Simulation summary

TaP [Cmcm, #63]
functional: PBEsol
remark: without LO-TO splitting
highest-frequency Γ mode without LO–TO splitting: 430 cm^-1
experimental value: TaP (non-centrosymmetric body-centred tetragonal (NbAs type), I41md): highest zone-centre phonon = 410.9 cm⁻¹ (single crystal, 300 K, polarized micro-Raman)

Ti6CoNi5 [C2/m, #12]
functional: r2SCAN
average Bader volume per Ti atom: 10.2 Å3
average Bader volume per Co atom: 16.7 Å3
average Bader volume per Ni atom: 16.5 Å3

WCrB [Pmma, #51]
functional: r2SCAN
total spin magnetic moment with spin-orbit coupling: 0.42 μB per formula unit

Ga2AlB2P5 [R3m, #160], R3m order with 29% unlike pairs
functional: GAM
remark: doubtful: it includes the strain energy of another functional's geometry
energy per atom referenced to the R3m-ordered phase with 14% unlike pairs: 7.630 meV per atom

Cs3Co(NO2)6 [Fm-3, #202]
functional: r2SCAN+U shifted to the HSE06 gap
lowest photon energy with direct absorption coefficient α_dir ≥ 10 μm⁻¹: 4.60 eV
direct contribution to the absorption coefficient at 589 nm: 0.00 per μm
ideal PCE at 0.5 μm absorber thickness (direct transitions only): 0.0 %

MgHgSi2P4 [I-4, #82], Si_Mg defect
functional: r2SCAN with HSE06 band edges
(2+/+) double donor level above the valence band: 1.33 eV
(2+/+) double donor level below the conduction band: 0.86 eV
(+/0) donor level above the valence band: 1.67 eV
(+/0) donor level below the conduction band: 0.53 eV

Sn(101) [I41/amd]/NbAs(101) [I41md], coincidence cell 2
functional: r2SCAN+rVV10
work per unit area to separate the interface into two free surfaces: 1.81 J m-2
shortest nearest-neighbor distance across the interface: 2.70 Å
junction contact potential: -0.326 eV

C4H8Cl2O2Sn [P21/c, #14]
functional: r2SCAN+rVV10
C46: 3.1 GPa

BaFe10Ge5 [P4/m, #83]
functional: a learned potential, on slabs that it relaxed and DFT didn't
area-weighted surface energy of the Wulff shape (MLIP-relaxed slabs, no DFT relaxation): 1.56 J m-2
area fraction of the dominant facet family in the Wulff shape (MLIP-relaxed slabs, no DFT relaxation): 30 %
flatness of the Wulff polyhedron based on surface slabs relaxed only with a machine-learned force field: 1
equilibrium morphology elongation (slabs optimised with an ML potential, not with DFT): 1.09
equilibrium morphology sphericity (slabs optimised by ML potential, not by DFT): 0.95

NiCu3 [P2/m, #10]
functional: r2SCAN
heat of formation: 0.07 eV/atom

La2Co2CSi2 [C2/m]
functional: PET-OMat-S (machine-learned potential)
bulk modulus B0: 94 GPa

MnNiAs [P4/nmm, #129]
functional: r2SCAN
bulk modulus B0: 111 GPa

Mg2Cd3S3Se2 [R3m, #160], (11-20) slab, 4.1 Å film
functional: HSE06
average nearest-neighbour interatomic distance: 2.449 Å
slab thickness between the outermost nuclei: 2.800 Å
shortest interatomic contact: 2.358 Å

Ra2P7I [P21/m, #11]
functional: r2SCAN+rVV10
EFG Vzz (I): -5.93 ×10²¹ V/m²
η of the EFG at I: 0.39
I quadrupolar coupling magnitude: 98.6 MHz
highest I NQR frequency: 28.8 MHz

Ta2PtS7 [C2/m, #12]
functional: r2SCAN+rVV10
free-carrier plasma frequency: 0.57 eV
root mean square (RMS) electron velocity on the Fermi surface: 1.65 ×10⁵ m/s
ρ0λ product: 270 ×10⁻¹⁶ Ω m²
lowest plasma frequency ωp: 0.30 eV
ωp,max: 0.73 eV
resistivity scaling figure of merit ρλ for the best axis: 175 ×10⁻¹⁶ Ω m²

La2YBi3 [P-3m1]
functional: HSE06
computed bandgap energy: 0.00 eV